Simulation summary

HISS run on RhMnTiSi (F-43m) finished: frequency of the lowest Γ-point optical mode (negative values denote imaginary frequencies) = 285.1 1/cm
BLYP run on titanium phosphide (Fm-3m) finished: electronic density of states near the Fermi level (within about 0.2 eV) = 0.750 states/eV per atom, mean Fermi speed = 4.643 10⁵ m/s, Hill shear modulus = 72.93 GPa, VRH-averaged elastic modulus E = 181.3 GPa, stiffness matrix element C11 = 263.9 GPa, stiffness matrix element C12 = 44.42 GPa
PBEsol run on NiPt5Cu4Ga2 (C2/m) finished: frequency of the lowest Γ-point optical mode (negative values denote imaginary frequencies) = 35.86 1/cm
r2SCAN run on EuKO2 (P63/mmc) finished: enthalpy of formation = -2.6 eV atom⁻¹
r2SCAN run on ScHf2Zn6 (P6/mmm) finished: interband part of Im ε(ω) at a photon energy of 3 eV = 9.9, interband part of Im ε(ω) at a photon energy of 5 eV = 11
r2SCAN run on Ga3Ag4 (R-3) finished: DOS at the Fermi level = 0.28 per eV per atom
r2SCAN run on AlBiSr2O6 (I4/m) finished: magnitude of e²qQ/h at the Bi site = 19.8 MHz, max. NQR freq. (Bi) = 3.29 MHz, Al-site Vzz = 0.70 ×10²¹ V/m², EFG asymmetry parameter η at the Al site = 0.00, magnitude of e²qQ/h at the Al site = 2.48 MHz, max. NQR freq. (Al) = 0.743 MHz
r2SCAN with HSE06 band edges run on CuSi2P3 (Cc), Al at the Si position, Wyckoff 4a (0.01, 0.25, 0.5), at the chemical potential limit that most favors the defect finished: E_form at the VBM (q = 0) = 0.75 eV, E_form at the VBM (q = -1) = 0.80 eV
r2SCAN run on Ir3Fe2 (R-3m) finished: rigidity modulus = 142 GPa, Young's modulus of elasticity = 362 GPa, Poisson's ratio = 0.28, D_calc = 16.9 g/cc, bulk modulus under hydrostatic loading = 275 GPa, AU = 0.56
r2SCAN run on Pb5As3O9Cl (P63/m) finished: Pb 6s orbital occupancy per atom = 1.9, band center ε_6s − E_VBM of occupied Pb states = -5.73 eV, Pb 6p orbital occupancy per atom = 1.0, band center ε_6p − E_VBM of occupied Pb states = -2.94 eV, As 4s orbital occupancy per atom = 1.2, band center ε_4s − E_VBM of occupied As states = -7.28 eV
r2SCAN run on monoclinic WCaSr2O6 finished: volume = 14 Å^3/atom [measured: volume = 13.84 Å³/atom (293 K, diffraction)]
r2SCAN+rVV10 run on AcTl2S8 (C2/m) finished: volume = 26 Å^3/atom
r2SCAN run on Y2Pt3Zn (Fmmm) finished: (ρλ)_max (worst transport axis) = 21.3 ×10⁻¹⁶ Ω m²
SCAN+rVV10 run on cesium bromide (P63/mmc), relaxed from P63/mmc finished: volume = 47 Å^3/atom
rVV10 run on AlBr2I (P-1), P = 2 GPa finished: frequency of the lowest Γ-point optical mode (negative values denote imaginary frequencies) = 43.35 1/cm
r2SCAN run on ScLa2N3 (P63/mmc) finished: magnetic moment per atom = 0.0 μB per atom
PBEsol run on Zn2Hg2CdS5 (Imm2) finished: frequency of the lowest Γ-point optical mode (negative values denote imaginary frequencies) = 19.22 1/cm, mean phonon thermal conductivity κph at a temperature of 300 K = 1.748 W/mK, Tr(κL)/3 at 300 K with zero isotopic mass variance = 1.785 W/mK
r2SCAN run on InIr2RhMg2Y3 (Amm2) finished: (ρλ)_max (worst transport axis) = 23.1 ×10⁻¹⁶ Ω m²
r2SCAN+rVV10 run on CdMgTe2 (Cm) finished: max. phonon frequency = 279 1/cm, highest zone-centre LO frequency = 279 1/cm, phonon band centre = 131 1/cm, Debye temperature from the first moment of the phonon density of states = 251 K, largest gap in the phonon spectrum = 80 1/cm, zero-point energy = 24.3 meV/atom
r2SCAN+rVV10 run on C4H12AgCsN2O8S4 (C2/c) finished: Cs-site Vzz = 7.33 ×10²¹ V/m², EFG asymmetry parameter η at the Cs site = 0.37, magnitude of e²qQ/h at the Cs site = 0.608 MHz, max. NQR freq. (Cs) = 0.129 MHz, Ag-site Vzz = -22.0 ×10²¹ V/m², EFG asymmetry parameter η at the Ag site = 0.23
r2SCAN+rVV10 run on Ba2Sn2S5 (C2/m) finished: interband threshold energy Eib = 0.78 eV, absorptance averaged over the solar spectrum in the opaque limit = 65 %, width of the energy range where the principal components of Re ε differ in sign = 0.54 eV, mean interband ε″ (800–2500 nm) = 6.6
HSE06+BSE run on r-boron nitride, -1% uniaxial strain parallel to [11-20] finished: Eb^exc of the direct-exciton ground state = 0.827 eV, EX (lowest bright state) = 5.196 eV, index of refraction at 589 nm (excitons included) = 2.203 [measured: unstrained BN (hexagonal, P63/mmc): exciton binding energy = 130 meV; unstrained BN (zincblende, F-43m): refractive index = 2.117 (nominally at 540-590 nm)]
HSE06 with spin-orbit coupling run on rubidium tetrachloroaurate (C2/c), cell and ions relaxed in r2SCAN+rVV10 finished: calculated energy band gap = 3.1 eV [measured: optical gap = 2.37 eV (layered ABX4 type, monoclinic, powder absorption spectroscopy)]
r2SCAN run on 2H-aluminum nitride, complex formed by Si at the Al position and a native N interstitial (remark: the host may rearrange around Si_Al–N_i(-2)) finished: metastable charge-state transition level (1−/2−) referenced to the VBM = 3.30 eV